{"compound": "tetragonal Bi2Rh2Cs", "space_group": "I4/mmm", "method": "r²SCAN", "average volume per atom [A^3/atom]": 29.5}
{"compound": "cubic BAs", "space_group": "F-43m", "system": "-3% biaxial strain in the (001) plane", "method": "r²SCAN", "average volume per atom [A^3/atom]": 13.1, "lab value": "unstrained BAs (F-43m): volume = 13.63 Å³/atom (diffraction)"}
{"compound": "trigonal ZrSiC2", "space_group": "P3m1", "method": "GGA-PBE", "formation energy per atom [eV/atom]": -0.04}
{"compound": "monoclinic titanium trisulfide (TiS3)", "space_group": "P21/m", "system": "freestanding sheet, thickness 1 layer", "method": "PBE+D3(BJ)", "cleavage energy E_cl [J m⁻²]": 0.46}
{"compound": "orthorhombic GaTeCl", "space_group": "Pnnm", "method": "r2SCAN+rVV10", "D_calc [g cm⁻³]": 4.49, "decomposition energy (negative if stable) [meV/atom]": -54, "E_coh [eV/atom]": 3.16, "lab value": "GaTeCl (phase not stated): density = 4.17 g/cm³"}
{"compound": "rhombohedral Sb2SiS3F4", "space_group": "R3", "method": "r2SCAN+rVV10", "magnetic moment [μ_B/atom]": 0.00}
{"compound": "MgNi11", "space_group": "P-3m1", "system": "transition: Curie", "method": "PBE force theorem", "θ_CW (magnetic force theorem) [K]": 332, "energy width of the spin-wave dispersion within the force-theorem approach [meV]": 430, "magnon stiffness calculated with the force theorem [meV Å²]": 710}
{"compound": "tetragonal titanium oxyfluoride (TiOF2)", "space_group": "P4/mbm", "method": "r2SCAN+rVV10", "D_calc [g cm⁻³]": 3.19, "decomposition energy (negative if stable) [meV/atom]": 104, "E_coh [eV/atom]": 5.87, "lab value": "TiOF2 (cubic, Pm-3m): density = 3.09 g/cm³ (X-ray diffraction)"}
{"compound": "beta-lithium antimonide", "system": "applied [001]–[110] shear of +1.8%", "method": "LDA (VWN)", "remark": "doubtful: differences from other cells or methods may come from unequal k-meshes, smearings or other settings", "electron effective mass [m_e]": 0.37}
{"compound": "alpha-copper gallium oxide", "system": "+1.2% uniaxial deformation along [0001]", "method": "MS2", "remark": "doubtful", "hole eff. mass (directional harmonic avg.) [m_e]": 1.919}
{"compound": "tetragonal Al2CuNi", "space_group": "P4/mmm", "system": "cell parameters taken from PtCuAl2", "method": "GGA-PBEsol", "frequency of the lowest Γ-point optical mode (negative values denote imaginary frequencies) [cm⁻¹]": 107.1}
{"compound": "tetragonal ytterbium dicarbide (YbC2)", "space_group": "I4/mmm", "method": "r2SCAN+rVV10", "average volume per atom [A^3/atom]": 13.7}
{"compound": "tetragonal Pt2GdSi2", "space_group": "P4/nmm", "method": "r2SCAN+rVV10", "remark": "the magnetic order is undecided", "magnetic moment [μ_B/atom]": 0.00}
{"compound": "Ga2(PO4)F3", "space_group": "R3", "method": "r²SCAN", "average volume per atom [A^3/atom]": 14.3}
{"compound": "tetragonal Ni2Ti3Mg5", "space_group": "P4/mmm", "method": "GGA-PBE", "D_calc [g cm⁻³]": 3.46, "decomposition energy (negative if stable) [meV/atom]": 82, "E_coh [eV/atom]": 3.38, "DOS at the Fermi level [per eV per atom]": 0.82}
{"compound": "tetragonal AlIr2Ta", "space_group": "P4/mmm", "method": "MACE-MPA-0 (machine-learned potential)", "average volume per atom [A^3/atom]": 14.9}